Simulation summary

According to r²SCAN, fcc Ca in Fm-3m (remark: metallic, and in good metals electrons carry most of the heat) has an electronic contribution to the thermal conductivity at 300 K (Wiedemann–Franz law) of 120 W/m-K, a Pugh's ratio B/G of 1.97, a speed of longitudinal sound waves of 4.39 km s⁻¹, a transverse acoustic velocity of 2.41 km s⁻¹, a Debye sound velocity v_D of 2.69 km s⁻¹, a Debye temperature of 228 K and a minimum phonon thermal conductivity of 0.42 W/m-K. Measurements on Ca (Fm-3m) find a longitudinal speed of sound of 4.39 km/s, a transverse speed of sound of 2.49 km/s and a Debye temperature of 226 K (calorimetric, fit of Debye model to heat capacity).

At the r²SCAN level, ordered Ta8CuAuAl0.5Ga1.5 in I422 (under 1.5 GPa pressure) shows a relative volume variation of -0.700 %.

At the r²SCAN level, CaAgSi2 in Cmcm shows a Ca 3d contribution to N(E_F) in states per eV per Ca atom of 0.21, an Ag 4d contribution to N(E_F) in states per eV per Ag atom of 0.058 and a Si 3p contribution to N(E_F) in states per eV per Si atom of 0.24.

At the r2SCAN+rVV10 level, GdSeI in Pmmn shows a magnetic moment per atom of 0.00 μB per atom.

At the r2SCAN+rVV10 level, PtTe2S6 in C2/m shows an electron effective mass along [010] of 0.36 m₀, a m_e* at 3° from the (100) plane normal of 0.85 m₀ and an effective mass of electrons at an angle of 3° to the crystallographic c axis of 1.4 m₀.

At the GGA-PBEsol level, ordered GeS0.2Se0.6Te0.2 in R3m shows a mean atomic volume of 22.2 Å^3/atom.

According to r²SCAN, Cu2AlSe2S in Cc has a NN Al–S separation of 2.30 Å, a NN Cu–S separation of 2.30 Å and a NN Cu–Se separation of 2.37 Å.

According to r2SCAN + SOC, InGeS3 in P-31m has a 900 K intrinsic carrier concentration of 8.1e+15 cm⁻³.

At the r²SCAN level, Nb2SiTe4 in P-1 shows a r²SCAN energy gap without spin-orbit interaction of 0.19 eV. Experimentally, Nb2SiTe4 (monoclinic layered, P21/c) has a band gap of 0.3 eV (single crystal, 77 K, ARPES).

At the HSE level, Y6BS5(010) in C2/m (thickness t = 11.6 Å) shows a density of electronic states g(E) within roughly 0.2 eV on either side of the Fermi level of 0.393 states/eV per atom.

According to r2SCAN shifted to the HSE06 gap, BiGa2AlS6 in C2/c has a calculated E_onset − E_g of 0.44 eV, an E_onset (direct absorption, α = 10/μm) of 3.09 eV, a linear absorption coefficient (direct transitions, 589 nm) of 0.00 per μm and a photovoltaic efficiency limit of a 0.5 μm film from direct optical transitions of 7.6 %.

According to r²SCAN, NbCr2B4 in Immm has a 4d orbital population per Nb atom (occupied states) of 4.1, a centre of gravity of the occupied Nb 4d states with respect to the Fermi energy of -4.30 eV, a 3d orbital population per Cr atom (occupied states) of 5.0, a centre of gravity of the occupied Cr 3d states with respect to the Fermi energy of -2.43 eV, a 2p orbital population per B atom (occupied states) of 2.5 and a centre of gravity of the occupied B 2p states with respect to the Fermi energy of -5.13 eV.

At the r²SCAN level, HfOs4Zn2Ge in P4/mmm shows a ρ of 16.36 g/cc, a nearest-neighbor distance averaged over all atoms of 2.626 Å, a cell parameter a of 4.323 Å, a c-axis length of 6.209 Å and a mean distance between the osmium site and the 14 closest atoms of 2.839 Å.

According to r²SCAN, K3Au4(121) in Immm has a work function φ of 3.03 eV.

According to GGA-PBEsol, NbTaV in Imma has a lowest zone-center optical phonon frequency (negative if imaginary) of 93.86 cm^-1.

According to r²SCAN, YMgPdZn in F-43m has a density of states at the Fermi level of 0.56 per eV per atom.

According to r2SCAN+U, Sr2Fe3Sb(PO4)6 in R3 has a mean atomic volume of 12.7 Å^3/atom.

According to r2SCAN+rVV10 with HSE06 band edges, a La-site vacancy in La3CuGeSe7 in P63 (remark: further charges may be stable) has a (-2/-3) triple acceptor level above the valence band of 1.05 eV and a (-2/-3) triple acceptor level below the conduction band of 1.09 eV.

According to r²SCAN, BaRh2Al9 in P6/mmm has a ΔH_f of -0.61 eV per atom.

At the r²SCAN level, Ag12Ga6Al in R-3 shows a NN Ag–Ga separation of 2.79 Å and a NN Ag–Al separation of 2.84 Å.

At the r²SCAN level, Sc5In in Cm shows a ΔH_f of -0.18 eV per atom.

According to r²SCAN, Dy2FeC4 in Ibam has an average atomic basin volume of dysprosium from Bader analysis of 14.7 Å³, an average atomic basin volume of iron from Bader analysis of 11.3 Å³ and an average atomic basin volume of carbon from Bader analysis of 12.2 Å³.

At the r²SCAN level, CuTe2 (copper ditelluride) in Pa-3 shows a volume-normalized absorption cross section of a small nanosphere in water (400–700 nm) of 19 μm²/μm³ and a volume-normalized absorption cross section of a small nanosphere in water (700–1350 nm) of 7.6 μm²/μm³.

According to r2SCAN+rVV10, ordered Hg0.8Zn0.2Te in R3m has a volume-normalized absorption cross section of a small nanosphere in water (400–700 nm) of 12 μm²/μm³ and a volume-normalized absorption cross section of a small nanosphere in water (700–1350 nm) of 2.1 μm²/μm³.

At the GGA-PBEsol level, Na3N in Pm-3m shows a mean atomic volume of 25.9 Å^3/atom. When Na3N (Pm-3m) is measured, the volume is 26.37 Å³/atom (293 K, diffraction).

According to r²SCAN, a self-localized hole in Sr4Hf3SnO12 in P-1 has a polaron binding energy of 0.52 eV, a trap level above the valence band edge of 1.52 eV, a structural distortion energy ΔE_dist of 1.00 eV and a hopping energy barrier E_hop of 0.16 eV.

At the r²SCAN level, Al2SeS2 in I41md shows a bulk elastic modulus of 33 GPa.

At the r²SCAN level, NdCoH6 in R-3m (remark: 4f levels left out) shows a calculated band gap of 2.04 eV.

According to r²SCAN, Sc6Fe2Ga in Immm has a μ_0M of 0.13 T and a spin polarisation at the Fermi level of -15 %.

According to r²SCAN, Ag5F6 in C2/m has a wavelength of the reflectance dip of 650 nm and a reflectance at the dip of 5 %.

At the r²SCAN level, K3Ir2H9 in P63/mmc shows a cohesive energy per atom with spin-orbit coupling (SOC) of 3.00 eV per atom.

At the HSE level, HfS2 in P21/m shows a calculated minimum direct band gap of 2.24 eV, a calculated E_g (with SOC) of 1.97 eV and a calculated direct gap E_g,dir with spin-orbit coupling included of 2.25 eV. Experimentally, HfS2 (CdI2-type layered hexagonal, P-3m1) has a band gap of 2.01 eV (single crystal, 300 K, optical absorption).